DFT results

r²SCAN+DMFT at 600 K with a fixed double counting, paramagnetic run on MgFe3Ni4Sb4 (space group P-43m), double counting: fixed, bands: r2scan, kelvin: 600 finished: charge gap of the paramagnetic DMFT solution = 0.0 eV, DMFT long-time local moment along one axis in the paramagnetic state, maximum over sites = 2.65 μ_B, largest DMFT instantaneous on-site magnetic moment (z component) = 2.83 μ_B
PBEsol+DMFT at 600 K with a fixed double counting, paramagnetic run on MnRuSi2 (space group P21), double counting: fixed, bands: pbesol, kelvin: 600 finished: charge gap of the paramagnetic DMFT solution = 0.0 eV, m*/m_DFT from DMFT = 2.20, linear specific-heat coefficient γ (DMFT, per f.u.) = 20.5 mJ/(mol K²), DMFT long-time local moment along one axis in the paramagnetic state, maximum over sites = 1.20 μ_B, largest DMFT instantaneous on-site magnetic moment (z component) = 2.21 μ_B
PBEsol+DMFT at 600 K, paramagnetic run on Z-phase CrNbN, double counting: following, bands: pbesol, kelvin: 600 finished: charge gap of the paramagnetic DMFT solution = 0.0 eV, m*/m_DFT from DMFT = 1.20, linear specific-heat coefficient γ (DMFT, per f.u.) = 2.9 mJ/(mol K²), DMFT long-time local moment along one axis in the paramagnetic state, maximum over sites = 0.10 μ_B, largest DMFT instantaneous on-site magnetic moment (z component) = 1.93 μ_B
r²SCAN+DMFT at 600 K with a fixed double counting, paramagnetic run on Fe5SiB2 (space group I4/mcm), double counting: fixed, bands: r2scan, kelvin: 600 finished: charge gap of the paramagnetic DMFT solution = 0.0 eV, largest DMFT instantaneous on-site magnetic moment (z component) = 1.86 μ_B; vs measured: Fe5SiB2 (I4/mcm): band gap 0 eV (metallic, no gap)